Simulation summary

* AlB2-type zirconium boride [No. 191]: GGA-PBEsol incompressibility 251 GPa [measured: bulk modulus 215 GPa (AlB2 type)]
* Cs$_{2}$PtXe [No. 225]: r2SCAN+rVV10 incompressibility 18 GPa
* TaCoAs (tantalum cobalt arsenide) [No. 62]: r²SCAN incompressibility 227 GPa
* VMoN$_{2}$ (vanadium molybdenum nitride) [No. 25]: PET-OMat-S (machine-learned potential) incompressibility 356 GPa
* BaPa$_{2}$VN$_{5}$ (barium protactinium vanadium nitride) [No. 71]: r²SCAN incompressibility 185 GPa
* columbium: r²SCAN incompressibility 175 GPa [measured: bulk modulus 169 GPa (bcc)]
* pyrite-type iron ditelluride: PET-OMAD-S (machine-learned potential) incompressibility 109 GPa
* MgZnTe2 [P-4m2]: GGA-PBEsol incompressibility 43 GPa
* ZnBe$_{2}$O$_{3}$ (zinc beryllium oxide) [No. 9]: r²SCAN incompressibility 193 GPa
* Ta$_{2}$AlB$_{6}$ (tantalum aluminum boride) [No. 166]: GGA-PBEsol incompressibility 270 GPa
* ScAu$_{2}$ intermetallic [No. 139]: GGA-PBEsol incompressibility 139 GPa
* ScCo$_{3}$BeB (scandium cobalt beryllium boride) [No. 191], no spin: r²SCAN incompressibility 188 GPa
* TiMo [Pm-3m]: PET-OMAD-S (machine-learned potential) incompressibility 161 GPa
* NaTlO (sodium thallium oxide) [No. 62]: r2SCAN+rVV10 incompressibility 35 GPa
* Ba$_{2}$ZnO$_{2}$Cl$_{2}$ [No. 139]: r²SCAN incompressibility 57 GPa
* Na$_{2}$Zn$_{4}$O$_{5}$ (sodium zinc oxide) [No. 12]: r²SCAN incompressibility 97 GPa
* LiLa$_{3}$ intermetallic [No. 221]: GGA-PBEsol incompressibility 28 GPa
* MgLi$_{2}$O$_{2}$ (magnesium lithium oxide) [No. 164]: PBE+D4 incompressibility 111 GPa
* tantalum trialuminide [No. 123]: GGA-PBEsol incompressibility 114 GPa
* chalcopyrite-type zinc tin antimonide: r2SCAN+rVV10 incompressibility 50 GPa [measured: bulk modulus 52.6 GPa (polycrystal, from pulse-echo speeds of sound extrapolated to zero porosity)]
* CuAg3I4 [P-43m]: GFN1-xTB (tight binding) incompressibility 45 GPa
* Rb4Ga4Sn19 [P-43n]: r2SCAN+rVV10 incompressibility 42 GPa
* WMoGe (tungsten molybdenum germanide) [No. 160]: PET-OMat-S (machine-learned potential) incompressibility 161 GPa
* U$_{2}$BC$_{2}$ [No. 139]: r²SCAN incompressibility 189 GPa
* Sm$_{4}$O$_{4}$Se$_{3}$ [No. 38]: GGA-PBE incompressibility 84 GPa
* Cs$_{3}$RbCl$_{4}$ (cesium rubidium chloride) [No. 229]: MACE-MPA-0 (machine-learned potential) incompressibility 17 GPa
* metallic silver: GGA-PBEsol incompressibility 121 GPa [measured: bulk modulus 103.6 GPa]
* FeSe2 [Pa-3]: GGA-PBEsol incompressibility 146 GPa [measured: FeSe2 (marcasite-type orthorhombic, Pnnm): bulk modulus 121.6 GPa (single crystal, 300 K, single-crystal X-ray microdiffraction in diamond anvil cell)]
* LaCuSb2 [P4/nmm], no spin: r²SCAN incompressibility 70 GPa
* CsRb$_{3}$Br$_{4}$ (cesium rubidium bromide) [No. 221]: PET-OMAD-S (machine-learned potential) incompressibility 14 GPa
* C15 HfNi2 [Fd-3m]: PET-OMAD-S (machine-learned potential) incompressibility 173 GPa
* Li$_{3}$Ba$_{3}$Sn$_{2}$As (lithium barium tin arsenide) [No. 187], no spin: r²SCAN incompressibility 29 GPa